DFT results

LuFeNO [P4/mmm]
functional: GGA-PBEsol
DOS near EF (about ±0.2 eV): 0.654 states/eV per atom
mean Fermi speed: 2.572 10⁵ m/s
spin polarisation near the Fermi level: -70.87 %
G_Hill: 106.1 GPa
Young's modulus E in the Hill approximation: 264.4 GPa
C11: 279.6 GPa

tetragonal TiAg3 intermetallic [P4/nmm]
functional: LDA
DOS near EF (about ±0.2 eV): 0.355 states/eV per atom

rhombohedral bismuth indium telluride (BiIn3Te6) [R3m]
functional: r2SCAN+rVV10
DOS near EF (about ±0.2 eV): 0.234 states/eV per atom

tetragonal AgCu2AsTe4 [I-42m], (001) in-plane biaxial strain of +0.8%
functional: optB88-vdW
DOS near EF (about ±0.2 eV): 0.286 states/eV per atom

trigonal aluminum tantalum carbide (Al2TaC3) [P-3m1], in the Zr2TaC3 lattice
functional: rev-vdW-DF2
DOS near EF (about ±0.2 eV): 0.303 states/eV per atom

trigonal ZrW2Se4Te2 [P3m1]
functional: LDA
DOS near EF (about ±0.2 eV): 0.396 states/eV per atom

TaMoAsP [Imm2], on the lattice of TaNbAsP
functional: rSCAN
DOS near EF (about ±0.2 eV): 0.382 states/eV per atom
mean Fermi speed: 4.731 10⁵ m/s

tetragonal Ti3IrRh2 intermetallic [P4/mmm]
functional: MS-PBEl
DOS near EF (about ±0.2 eV): 0.998 states/eV per atom

tetragonal La4AgAl intermetallic [P4/mmm]
functional: WC
DOS near EF (about ±0.2 eV): 1.212 states/eV per atom

gamma′-trinickel aluminide
functional: vdW-DF2
DOS near EF (about ±0.2 eV): 0.958 states/eV per atom
mean Fermi speed: 2.320 10⁵ m/s
spin polarisation near the Fermi level: -44.41 %
largest atomic spin magnetic moment: 0.244 μ_B
observed: ordered moment = 0.075 μB (cubic Cu3Au type (L1_2), for Ni, magnetisation)

tetragonal Sr2Cr2OTe2F2 [I4/mmm], at 12 GPa
functional: PBEsol+U
DOS near EF (about ±0.2 eV): 0.189 states/eV per atom
spin polarisation near the Fermi level: 100 %
largest atomic spin magnetic moment: 3.830 μ_B

hexagonal silver mercury aluminum oxide (AgHgAl2O4) [P-6m2]
functional: vdW-DF-C09
DOS near EF (about ±0.2 eV): 0.416 states/eV per atom

NbCdI4 [C2/m], +1.5% shear strain between [001] and [010]
functional: r2SCAN+D3(BJ)
DOS near EF (about ±0.2 eV): 0.758 states/eV per atom
strain energy Es: 0.454 meV/atom
stress in shear: 0.287 GPa

monoclinic Sr4CuAg3Zn2 intermetallic [Cm]
functional: r2SCAN+D3(BJ)
DOS near EF (about ±0.2 eV): 0.469 states/eV per atom

triclinic ZnAs (zinc monoarsenide) [P-1], in the ZnP lattice
functional: GGA-PBEsol
DOS near EF (about ±0.2 eV): 0.062 states/eV per atom

Zr3Ru [Immm]
functional: GGA-PBEsol
DOS near EF (about ±0.2 eV): 0.976 states/eV per atom
mean Fermi speed: 3.537 10⁵ m/s

monoclinic SrCa2Cu9 intermetallic [C2/m], (100) face, 4.2 Å thin film
functional: r2SCAN+D3(BJ)
remark: doubtful: the k-mesh, or the interpolation on it, may be too coarse
DOS near EF (about ±0.2 eV): 0.327 states/eV per atom

tetragonal Cr8Ir intermetallic [I4/mmm], uniaxial [001] strain of +3%
functional: rSCAN
DOS near EF (about ±0.2 eV): 0.971 states/eV per atom

trigonal tungsten titanium oxide (WTi2O6) [P-31m], (10-10) face, 8.6 Å thin film
functional: r²SCAN
DOS near EF (about ±0.2 eV): 0.323 states/eV per atom
spin polarisation near the Fermi level: 89.47 %
largest atomic spin magnetic moment: 0.681 μ_B

Ti2CoNi2Si4 [P3m1], (11-20) surface, 5.8 Å film
functional: HSE
DOS near EF (about ±0.2 eV): 0.263 states/eV per atom

monoclinic strontium tin lead silicide (Sr2SnPbSi) [Pm], (010) in-plane biaxial strain of -1.2%
functional: GGA-PBEsol
DOS near EF (about ±0.2 eV): 0.374 states/eV per atom
strain energy Es: 2.441 meV/atom
mean in-plane stress σ∥ (positive = tensile): -1.144 GPa

Pd2In3 [P-3m1], +1.2% biaxial strain in the (0001) plane
functional: rSCAN
DOS near EF (about ±0.2 eV): 0.285 states/eV per atom

orthorhombic TaNbPt3 intermetallic [Cmcm]
functional: GGA-PBEsol
remark: doubtful
DOS near EF (about ±0.2 eV): 0.597 states/eV per atom

rhombohedral BC2V6 [R-3], (0001)-plane biaxial strain: +1%, cell clamped out of plane
functional: GGA-PBEsol
DOS near EF (about ±0.2 eV): 0.873 states/eV per atom
strain energy Es: 3.300 meV/atom
mean in-plane stress σ∥ (positive = tensile): 5.268 GPa